| formula | symmetry | system | theory | remark | result | experimental value |
|---|---|---|---|---|---|---|
| MgZn$_2$WN$_4$ | No. 121 | CB electrons | r2SCAN+SOC | - | Seebeck coefficient at 900 K and a carrier concentration of 1e+18 cm⁻³ -630 μV K⁻¹; Seebeck coefficient at 900 K and a carrier concentration of 1e+19 cm⁻³ -433 μV K⁻¹; Seebeck coefficient at 900 K and a carrier concentration of 1e+20 cm⁻³ -246 μV K⁻¹; Seebeck coefficient at 900 K and a carrier concentration of 1e+21 cm⁻³ -116 μV K⁻¹ | - |
| Hf$_3$NbN$_3$ | No. 160 | - | SevenNet-0 (machine-learned potential) | - | formation enthalpy -1.3 eV per atom | - |
| Hf$_3$Co$_2$IrGa$_3$ | No. 189 | - | r2SCAN | - | principal EFG component V$_{zz}$ at the Co site 8.44 ×10²¹ V/m²; Co-site field-gradient asymmetry parameter 0.00 | - |
| 2H-tin(IV) sulfide | - | S self-interstitial | r2SCAN+rVV10 with HSE06 band edges | further charges may be stable | ε(4+/2+) − E$_v$ 0.82 eV; E$_c$ − ε(4+/2+) 1.50 eV; ε(2+/0) − E$_v$ 1.12 eV; E$_c$ − ε(2+/0) 1.20 eV | - |
| RbK2CrO4 | Fmm2 | - | r2SCAN+U | - | E$_{hull}$ 38 meV/atom; ρ$_{calc}$ 3.17 g/cm³ | - |
| Ag$_2$CuZnF$_6$ | No. 14 | - | r2SCAN+U | - | formation enthalpy -1.8 eV per atom | - |
| defect chalcopyrite zinc thiogallate | - | substitutional Mg impurity at the Ga site, 2b position, fractional coordinates 0, 0, 0.5 | r2SCAN with HSE06 band edges | further charges may be stable | spectral width of the emission at T = 300 K (e⁻ capture, initial q = 0) 0.43 eV | - |
| Ba3Mg7Ge4 | C2/m | - | r2SCAN | - | per-atom electron population of the occupied Ba(5p) states 6.0; occupied Ba 5p band center relative to the Fermi level -13.61 eV; per-atom electron population of the occupied Ge(4s) states 1.8; occupied Ge 4s band center relative to the Fermi level -8.07 eV; per-atom electron population of the occupied Ge(4p) states 4.3; occupied Ge 4p band center relative to the Fermi level -1.85 eV | - |
| TlHg$_2$AlBr$_4$ | No. 1 | - | r2SCAN+rVV10 | - | atomic volume 32 A^3/atom | - |
| Ba$_5$Sb$_2$O$_2$ | No. 123 | - | r2SCAN+rVV10 | - | mean Bader atomic volume of barium 28.6 Å^3; mean Bader atomic volume of antimony 58.3 Å^3; mean Bader atomic volume of oxygen 19.2 Å^3 | - |
| Pd on ZnSe(110) | - | - | r2SCAN | - | specific interfacial energy 0.50 J m⁻² | - |
| R3m KNO3(11-20) on P-4m2 InGaAs2(100) [zincblende (110)] | - | - | r2SCAN+rVV10 | - | interface separation energy 0.45 J m⁻²; shortest interatomic distance across the interface 2.43 Å; interface dipole Δ -1.24 eV | - |
| Ca2ScSbO6 | C2/m | - | r2SCAN | - | bulk modulus divided by modulus of rigidity 1.85; v$_l$ 7.82 km/s; shear wave velocity 4.39 km/s; average elastic wave velocity v$_m$ 4.88 km/s; Debye temperature (Θ$_D$) 630 K; minimum lattice thermal conductivity 1.7 W m⁻¹ K⁻¹ | - |
| RbLiSeO3·2H2O | P1 | - | r2SCAN | - | m$_e$* at 8° from a 0.77 m_0; m$_e$* at 11° from b 1.2 m_0; electron effective mass at 8° from c* 2.3 m_0 | - |
| a-Nb$_{0.7}$Zr$_{0.3}$O$_{2.35}$/GaN insulator-semiconductor interface | - | - | r2SCAN with hybrid band edges | a learned potential made the glass | valence-edge offset (barrier for holes) 1.255 eV | - |
| LaPS$_4$ | No. 142 | substitutional Zr impurity at the La site, Wyckoff position 8a at (0, 0.25, 0.38), chemical potentials most favourable to the defect | r2SCAN+rVV10 with HSE06 band edges | - | ΔE$_f$(q = +1) with the Fermi energy at the VBM -0.88 eV; ΔE$_f$(q = 0) with the Fermi energy at the VBM 1.52 eV; ΔE$_f$(q = -1) with the Fermi energy at the VBM 4.24 eV; ΔE$_f$(q = -2) with the Fermi energy at the VBM 7.63 eV; ΔE$_f$(q = -3) with the Fermi energy at the VBM 10.64 eV | - |
| β-NaFeO2-type magnesium silicon nitride | - | +0.75% biaxial strain parallel to (100) | r2SCAN | - | ε(0) 8 | unstrained MgSiN2 (Pna21): static permittivity 10 (powder) |
| Li$_2$MnPaSe$_4$ | No. 119 | - | r2SCAN | - | magnetization M 0.0 μB/atom | - |
| ZrPt3S3Se5 | Pm | P substituting for S (next to 2 Pt and 1 Zr), 1 in 6 | SevenNet-l3i5+D3(BJ) (machine-learned potential) | - | substitutional energy 0.8 eV | - |
| AgCr$_4$NiSe$_8$ | No. 216 | - | HSE12 | doubtful | highest spin moment of any atom 3.156 μ_B | - |
| M-YTaO4 | C2/c | (010) surface, ending in 2 O over Y, from the bulk band edges | r2SCAN | - | surface ionization energy 7.8 eV | - |
| Hg$_2$InF$_8$ | No. 12 | - | r2SCAN+rVV10 | - | E$_{hull}$ 76 meV/atom; atomization energy per atom 2.91 eV per atom; ρ$_{calc}$ 6.84 g/cm³; ΔE$_f$ with SOC -1.886 eV per atom | - |
| RuB$_2$ on AlGaSb$_2$(110) | - | - | r2SCAN with HSE06 band edges | this method failed its lab check | φ$_{Bn}$ 0.52 eV; φ$_{Bp}$ 0.33 eV | - |
| LuScO$_3$ (lutetium scandate) | No. 185 | - | r2SCAN | - | K$_0$ 168 GPa | - |